DFT results

When Ga2Al2AsSb3 [R3m] is calculated with PBEsol, the atomic volume is 27 Å^3/atom. We ran r2SCAN on Ho6WO12 [R-3] and found that its atomic volume is 13 Å^3/atom. Experimentally, it has a volume of 13.48 Å³/atom (diffraction). We ran HSE06 on MgIn2ZrN4 [I-42m] and found that its atomic volume is 15 Å^3/atom. When Y2ScInN4 [P4mm] is calculated with PET-MAD-S 1.6 (machine-learned potential), the atomic volume is 13 Å^3/atom. When Fe2PtGa [F-43m] is calculated with r2SCAN, the atomic volume is 13 Å^3/atom. When Nb6AlGa [Pm-3] is calculated with PET-OMAD-S (machine-learned potential), the atomic volume is 17 Å^3/atom. We ran r2SCAN+rVV10 on Tl5PSe4Cl2 [Amm2] and found that its atomic volume is 30 Å^3/atom. We ran HSE06 on CaRh2GaSi [I4mm] (at 15 GPa) and found that its atomic volume is 16 Å^3/atom. We ran r2SCAN on Pu2TcN3 [Immm] and found that its atomic volume is 14 Å^3/atom. When Mo2CoB2 [Immm] ((001) biaxial strain, ε = +0.5%) is calculated with HISS, the atomic volume is 10 Å^3/atom. When Cu2MgSiS3Te [Cm] is calculated with HISS, the atomic volume is 21 Å^3/atom. When Hf2Zr3N4 [C2/m] is calculated with r2SCAN, the atomic volume is 13 Å^3/atom.